Computed values

Compound  Symmetry  Theory  Remark  Energy of formation [eV per atom]  expt.
tetragonal Pd4FeCr  P4/mmm  DFT-r2SCAN  -  -0.16  -
monoclinic Gd4BC2Br3  P21/m  DFT-r2SCAN  -  -1.25  -
cubic Al6Ca4O13  I-43m  HSEsol  -  -3.19  -
Ti3V2W(PO4)6  R3  r2SCAN+U  -  -2.65  -
cubic TlIrNbLi  F-43m  DFT-r2SCAN  -  -0.26  -
CsCdNpI6  C2  r2SCAN+U  -  -1.27  -
monoclinic TiNi3Te5  Pm  r2SCAN+rVV10  -  -0.40  -
monoclinic Mo3K2O10  C2/c  DFT-PBE  -  -2.08  -
Cs3TeF  Pm-3m  r2SCAN+rVV10  -  -1.97  -
hexagonal Ir6WTa  P-6m2  optB88-vdW  doubtful: it includes the strain energy of another functional's geometry  -0.53  -
monoclinic Ac4N2Se2O  Cm  DFT-HSE06  doubtful: it includes the strain energy of another functional's geometry  -2.04  -
Ba3Rh6Zn2Cd  C2/m  DFT-HSE06  -  -0.36  -
monoclinic LaCa2LiTe4  P2/m  r2SCAN+rVV10  -  -1.74  -
hexagonal Ga2Yb  P63/mmc  DFT-r2SCAN  -  -0.67  -
GeO2  C2/c  DFT-r2SCAN  -  -1.70  GeO2 (P3121): formation enthalpy -554.6 kJ/mol (at 298 K, by fluorine reaction calorimetry)
monoclinic Pb2HgO6S  C2  DFT-r2SCAN  -  -1.28  -
monoclinic SnCdNaKS4  C2  DFT-PBEsol  -  -0.77  -
MgBr2  P-3m1  r2SCAN+rVV10  -  -1.71  formation enthalpy -123.7 kcal/mol (CdI2 type, 298 K)
SrCaIr2Fe2Ge4  C222  DFT-PBEsol  doubtful: it relaxed to a cell whose proportions differ from the given one's by over 8%  -0.49  -
trigonal Ta4CN  P-3m1  DFT-r2SCAN  -  -0.81  -
tetragonal WB  -  optB88-vdW  -  -0.30  formation enthalpy -0.343 eV/atom (tetragonal, 298 K)
monoclinic CuBi2Cs4Cl12  C2/m  r2SCAN+rVV10  -  -1.71  -
tetragonal Pb8Pd8CoZr8Li  P-42m  DFT-r2SCAN  -  -0.54  -
trigonal Al3GaIn2N6  P3m1  DFT-r2SCAN  -  -0.85  -
RaFe2(P2O7)2  P-1  r2SCAN+U  -  -2.49  -
orthorhombic BaCuCmTe3  Cmcm  r2SCAN+rVV10  -  -1.42  -
orthorhombic ZrGe2  Cmcm  DFT-r2SCAN  -  -0.63  -
half-Heusler NiDySb  -  rev-vdW-DF2  -  -0.93  -
orthorhombic PtIrFe2  Cmmm  DFT-r2SCAN  -  -0.26  -
AuIn2  P21/m  DFT-r2SCAN  -  -0.20  AuIn2 (Fm-3m): formation enthalpy -18 kcal/mol (298.15 K)
tetragonal In2AgNi2  P4/mbm  DFT-r2SCAN  -  -0.07  -
tetragonal Ir4MoTi5  P4/mmm  DFT-r2SCAN  -  -0.78  -